First-principles data

Compound  Symmetry  Functional  Remark  Result  measured
rhombohedral Cs2CaVBr6  R-3m  HSE06  -  calculated Eg^dir 4.13 eV  -
delafossite copper gallium oxide  -  HSEsol  -  calculated Eg^dir 3.92 eV; calculated band-gap energy (incl. SOC) 2.55 eV; density ρ 6.43 g cm⁻³; energy relative to competing phases -29 meV/atom  band gap = 2.55 eV (powder, optical absorption), density = 6.034 g/cm³ (X-ray); CuGaO2 (Pna21): band gap = 1.47 eV (powder, diffuse reflectance absorption edge)
monoclinic Zr2ON2  Cm  r2SCAN  -  calculated Eg^dir 2.25 eV  -
Rb2LiRh3F12  R-3m  HSE06  -  calculated Eg^dir 3.58 eV; calculated band-gap energy (incl. SOC) 3.42 eV; calculated smallest direct gap including spin–orbit coupling (SOC) 3.42 eV  -
cristobalite-like germanium diselenide  I-42d  HSE06  -  calculated Eg^dir 2.71 eV; calculated band-gap energy (incl. SOC) 2.30 eV  GeSe2 (P21/c): band gap = 2.5 eV (crystalline); GeSe2 (amorphous): optical gap = 2.2 eV (optical absorption)
orthorhombic LiNdTi2O6  Pmc21  HSE06  4f levels left out  calculated Eg^dir 4.87 eV; calculated band-gap energy (incl. SOC) 4.77 eV  -
monoclinic Ag2MgMnO4  P2/m  HSE06  -  calculated Eg^dir 2.24 eV  -
orthorhombic silver tetrafluoroborate  Pnma  GW (G0W0@r²SCAN)  -  calculated Eg^dir 7.53 eV; renormalisation factor Z at the valence-band maximum 0.83; spectral weight of the quasiparticle peak at the CBM 0.88; calculated band-gap energy (incl. SOC) 7.41 eV; calculated smallest direct gap including spin–orbit coupling (SOC) 7.41 eV  -
Pb5Sb8S17  C2/c  HSE06  -  calculated Eg^dir 2.04 eV; calculated band-gap energy (incl. SOC) 1.86 eV  band gap = 1.5 eV (plagionite)
CdIn4Sb4S  R3m  HSE06  -  calculated Eg^dir 0.29 eV; calculated band-gap energy (incl. SOC) 0.00 eV  -
tetragonal K2SrV4O12  P4/nbm  HSE06  -  calculated Eg^dir 4.60 eV; calculated band-gap energy (incl. SOC) 4.60 eV  -
cubic K2LiRhH6  Fm-3m  HSE06  -  calculated Eg^dir 4.01 eV  -
monoclinic TlBaAsS4  P21/m  HSE06  -  calculated Eg^dir 2.57 eV; calculated band-gap energy (incl. SOC) 2.48 eV; calculated smallest direct gap including spin–orbit coupling (SOC) 2.53 eV  -
monoclinic barium dititanate  C2/m  HSE06  -  calculated Eg^dir 3.92 eV; calculated band-gap energy (incl. SOC) 3.38 eV  BaTi2O5 (C2): optical gap = 3.4 eV (roughly, at an unstated temperature, from the optical absorption edge, on a single crystal)
orthorhombic Li2US4  Imma  HSE06  -  calculated Eg^dir 1.67 eV; calculated band-gap energy (incl. SOC) 1.33 eV; calculated smallest direct gap including spin–orbit coupling (SOC) 1.33 eV  -
monoclinic Rb3ErSc2Se6  C2/m  HSE06  4f levels left out  calculated Eg^dir 3.07 eV  -
trigonal SrMg2Bi2  P-3m1  HSE06  -  calculated Eg^dir 1.13 eV; calculated band-gap energy (incl. SOC) 0.48 eV; calculated smallest direct gap including spin–orbit coupling (SOC) 0.48 eV  -
trigonal MnInPuCl6  P-31c  HSE06  -  calculated Eg^dir 3.15 eV  -
orthorhombic CaTaNbO6  Pna21  HSE06  -  calculated Eg^dir 4.86 eV; calculated band-gap energy (incl. SOC) 4.83 eV  -
orthorhombic CoIn2IO8  Cmmm  HSE06  -  calculated Eg^dir 2.87 eV; calculated band-gap energy (incl. SOC) 2.75 eV  -
chalcopyrite BeGeAs2  -  HSE06  -  calculated Eg^dir 1.69 eV; calculated band-gap energy (incl. SOC) 1.17 eV  -
BaBe2MnF8  C2/m  HSE06  -  calculated Eg^dir 5.94 eV  -
TiS3  P21/m  HSE06  -  calculated Eg^dir 1.10 eV  band gap = 1.3 eV
C2H4N2O2  P21/c  HSE06  -  calculated Eg^dir 3.29 eV; calculated band-gap energy (incl. SOC) 3.21 eV  -